* hexagonal Be3TiN3 (space group P-6m2): r2SCAN+rVV10 E_form -1.39 eV atom⁻¹
* rhombohedral ZnSiN2 (space group R-3m), -1.6% biaxial strain in the (0001) plane: PBEsol on HSE06 bands + SOC direction-averaged μ_e at 300 K 131.5 cm²/Vs, average electron mobility in the strained plane at 300 K 121.6 cm²/Vs, μ_e at 300 K (⊥ strained plane) 151.3 cm²/Vs, isotropically averaged hole mobility (T = 300 K) 58.67 cm²/Vs, mean mobility of holes parallel to the strained plane at 300 K 42.25 cm²/Vs, out-of-plane hole mobility at 300 K (normal to the strain plane) 91.52 cm²/Vs
* hexagonal YHSe (space group P63/mmc): HSEsol calculated VBM–CBM gap 2.60 eV
* LaAgSe2 (space group P21/c): r2SCAN meta-GGA mass per unit volume 6.60 g/cm³, energy above the convex hull of competing phases -14 meV/atom, cohesive energy E_c 4.50 eV atom⁻¹
* monoclinic K2Cu3O4 (space group C2/m): r2SCAN meta-GGA mass per unit volume 3.83 g/cm³, energy above the convex hull of competing phases 45 meV/atom, cohesive energy E_c 3.76 eV atom⁻¹, electronic DOS g(E_F) 0.27 per eV per atom
* ThNiSn (space group F-43m): r2SCAN meta-GGA calculated VBM–CBM gap 0.45 eV
* tetragonal LuAgS2 (space group I41md): DD-r2SCANH with spin-orbit coupling calculated VBM–CBM gap 2.22 eV
* B1 RbCl: DFT (PBE) compression modulus 14 GPa; vs expt.: bulk modulus 15.6 GPa (rocksalt, 293 K)
* Cd2ZnCl6 (space group C2/m), +1.6% biaxial strain in the (010) plane, other dimensions held: HSE06@PBE calculated minimum direct energy gap 5.000 eV
* monoclinic Na3Be2(N3)N2 (space group P21): r2SCAN meta-GGA net spin moment 0.00 μ_B/atom
* monoclinic Rb2HfO3 (space group C2/m): r2SCAN meta-GGA mass per unit volume 6.55 g/cm³, energy above the convex hull of competing phases 105 meV/atom, cohesive energy E_c 5.32 eV atom⁻¹
* YAuC (space group P63/mmc): r2SCAN meta-GGA E_form 0.10 eV atom⁻¹
* rhombohedral Na4Ni3MnO8 (space group R-3m): PBE+U mean atomic volume 10.6 Å³/atom
* monoclinic AgSnF8 (space group P2/c): r2SCAN meta-GGA calculated E_g (direct) 0.97 eV
* monoclinic Sr4PbSn (space group P21/m): r2SCAN+rVV10, averaged at 300 K average hole effective mass 0.37 m₀
* inverse Heusler Fe2NiSi: r2SCAN meta-GGA mass per unit volume 7.41 g/cm³, cohesive energy E_c 4.97 eV atom⁻¹, electronic DOS g(E_F) 0.43 per eV per atom
* CsCl-type MgPd (space group Pm-3m), +2% biaxial strain in the (001) plane: EAM (force field) mean atomic volume 17.9 Å³/atom; vs expt.: unstrained MgPd (Pm-3m): volume 15.19 Å³/atom (diffraction)
* trigonal Sb2PoTe2 (space group P-3m1): r2SCAN with spin-orbit coupling E_inv (r2SCAN, negative for inverted bands) -0.30 eV
* 1T-PdTe2, at 0.5 GPa: DFT (PBEsol) a 4.032 Å, cell parameter along the c axis 5.054 Å, mass per unit volume 8.438 g/cm³, average nearest-neighbor distance ⟨d_NN⟩ 2.694 Å, smallest first-neighbour distance of palladium 2.694 Å, distance from palladium to the furthest atom in its first coordination sphere 2.694 Å; vs expt.: PdTe2 (CdI2 type, P-3m1) at ambient pressure: a = 4.036, c = 5.13 Å (polycrystal), density 8.29 g/cm³ (polycrystal)
* orthorhombic CsTaWO6 (space group Ima2), no spin: r2SCAN meta-GGA mass per unit volume 7.00 g/cm³, cohesive energy E_c 6.47 eV atom⁻¹
* monoclinic Sc2HfSe4 (space group C2/m): DFT (PBEsol) E_form -1.57 eV atom⁻¹
* orthorhombic RbPb2Ta3O10 (space group Amm2): r2SCAN meta-GGA mass per unit volume 8.34 g/cm³, cohesive energy E_c 6.27 eV atom⁻¹
* trigonal Rb2Se2O3 (space group P-3m1): r2SCAN meta-GGA mass per unit volume 3.76 g/cm³, energy above the convex hull of competing phases 150 meV/atom, cohesive energy E_c 3.36 eV atom⁻¹
* trigonal ordered Ga0.5Al0.5P (space group P3m1): DFT (PBEsol) lowest Γ-point phonon frequency excluding acoustic modes (imaginary reported as negative) 85.69 cm-1, orientation-averaged phonon thermal conductivity at 300 K 49.08 W/(m K), lattice contribution to the thermal conductivity normal to the c axis at 300 K 52.81 W/(m K), κ_L,c(300 K) 41.61 W/(m K), average lattice thermal conductivity of the isotopically pure crystal at 300 K 50.17 W/(m K)
* tetragonal ordered ZnS0.5Te0.5 (space group P-4m2), +3% biaxial strain in the (001) plane: DFT (PBEsol) transverse sound velocity v_t of the polycrystalline aggregate 2.309 km/s, elastic Debye temperature θ_D 266.5 K
* KCuS (space group Pnma): r2SCAN meta-GGA mass per unit volume 2.54 g/cm³, energy above the convex hull of competing phases -7 meV/atom, cohesive energy E_c 3.43 eV atom⁻¹
* tetragonal Al3Sb2As (space group I-4m2): DFT (PBEsol) hole eff. mass (directional harmonic avg.) 0.184 m₀, arithmetic mean of the Voigt and Reuss shear moduli 31.34 GPa, VRH-averaged elastic modulus E 79.85 GPa, C11 107.0 GPa, C12 25.66 GPa
* (11-20)-oriented rhombohedral SmAlO3 surface (space group R-3c): r2SCAN meta-GGA surface energy γ 1.57 J/m^2
* LiCrVTe3 (space group P-31m): r2SCAN+rVV10 calculated VBM–CBM gap 0.00 eV
* monoclinic W2MoS5Se (space group Cm), 2D form, 2 layers: PBE+D3(BJ) energy of cleavage 0.57 J/m^2
* zinc-blende AlAs (space group F-43m): RPBE+D3 mean atomic volume 23.2 Å³/atom; vs expt.: volume 22.67 Å³/atom (diffraction)
* elpasolite K2NaInF6: PET-OMAD-S (machine-learned potential) arithmetic mean of the Voigt and Reuss shear moduli 21.38 GPa, VRH-averaged elastic modulus E 54.57 GPa, C11 84.55 GPa, C12 18.57 GPa, C44 15.89 GPa, Poisson's ratio (Voigt–Reuss–Hill average) 0.276